First-principles data

Na3AgHf2O6 (#12) by r2SCAN meta-GGA => modulus of elasticity in shear 47 GPa, Young's modulus of elasticity 122 GPa
rock-salt strontium monotelluride (#225) by DFT (PBE) => theoretical band-gap energy 1.74 eV; vs expt.: smallest direct gap 3.6 eV (optical spectroscopy)